DFT results

Compound	Space group	System	Theory	Remark	Result	experiment
tetragonal Ga₂MgSiN₄	No. 121	-	PBEsol	-	average volume per atom 11.0 Å3/atom	-
hexagonal scandium nickel antimonide (ScNiSb)	No. 194	-	r2SCAN	-	density of states at the Fermi level with spin-orbit coupling 0.54 per eV per atom	-
tetragonal intermetallic LaNiFeAl₂	No. 129	-	r2SCAN	-	density of states within about 0.4 eV of the Fermi energy 0.831 states/eV per atom; DOS spin polarization near E_F -17.14 %; maximum atom-resolved spin moment 2.196 μB	-
GaAs3O9	Cc	-	r2SCAN	signs depend on the cell's orientation	electronic contribution to the electro-optic coefficient r23 0.78 pm/V; electronic contribution to the electro-optic coefficient r42 0.80 pm/V; electronic contribution to the electro-optic coefficient r11 0.51 pm/V; electronic contribution to the electro-optic coefficient r33 -0.50 pm/V; electronic contribution to the electro-optic coefficient r13 -0.29 pm/V; electronic contribution to the electro-optic coefficient r51 -0.29 pm/V	-
monoclinic strontium manganese zirconium nitride (SrMnZrN₃)	No. 11	-	r2SCAN	-	largest sphere-integrated spin magnetic moment 2.52 μB	-
(101) tetragonal intermetallic MnFeAl₄ surface	No. 123	2 Al termination above MnFe	r2SCAN	-	specific surface energy 1.89 J m⁻²	-
tetragonal intermetallic La₅Sc₄Au₄	No. 87	-	r2SCAN	-	La 5d partial density of states at the Fermi level per eV per La atom 0.99; La 4f partial density of states at the Fermi level per eV per La atom 0.095; Sc 3d partial density of states at the Fermi level per eV per Sc atom 0.89; Au 5d partial density of states at the Fermi level per eV per Au atom 0.049	-
orthorhombic intermetallic BaPd₂Au₁₀	No. 69	-	r2SCAN	-	N(E_F) 0.29 per eV per atom	-
tetragonal Ir₄La₂Ge₃Sb	No. 115	-	r2SCAN	-	absolute value of the nuclear quadrupole coupling constant of antimony 174 MHz; highest pure quadrupole resonance frequency of antimony 52.2 MHz	-
trigonal intermetallic Zr₃RuCu₂	No. 164	-	r2SCAN	-	CIELAB lightness L* 78; CIELAB red-green coordinate a* 2; CIELAB b* 5; C* (CIELAB color) 5	-
LaRu2GeP	I4mm	-	r2SCAN	-	minimum ruthenium–phosphorus bond distance d_min 2.33 angstrom; minimum ruthenium–germanium bond distance d_min 2.45 angstrom; minimum lanthanum–ruthenium bond distance d_min 3.23 angstrom	-
PrCo2Ga	P2/m	-	r2SCAN	-	avg. Bader vol. (Pr) 21.2 Å³; avg. Bader vol. (Co) 17.2 Å³; avg. Bader vol. (Ga) 15.6 Å³	-
orthorhombic yttrium gallium sulfide (Y₃GaS₆)	No. 36	-	r2SCAN	-	stiffness coefficient c11 140 GPa; stiffness coefficient c12 37.5 GPa; stiffness coefficient c13 43.7 GPa; stiffness coefficient c22 115 GPa; stiffness coefficient c23 35.5 GPa; stiffness coefficient c33 141 GPa	-
ZnSc2S4	Fd-3m	-	GW (G0W0 from r2SCAN)	-	computed E_g 2.07 eV	band gap 2.1 eV (powder, 300 K, optical)
monoclinic Mo₂CrSe₄S₂	No. 7	-	r2SCAN+rVV10	-	shear elastic modulus 32.7 GPa; Young's modulus of elasticity 80.2 GPa; ν 0.23; crystal density 5.93 g cm⁻³; bulk modulus B 38.2 GPa; universal anisotropy index A^U 4.0	-
orthorhombic silver iridium oxide (AgIr₃O₈)	No. 71	(101) slab	r2SCAN	-	specific surface energy 1.11 J m⁻²	-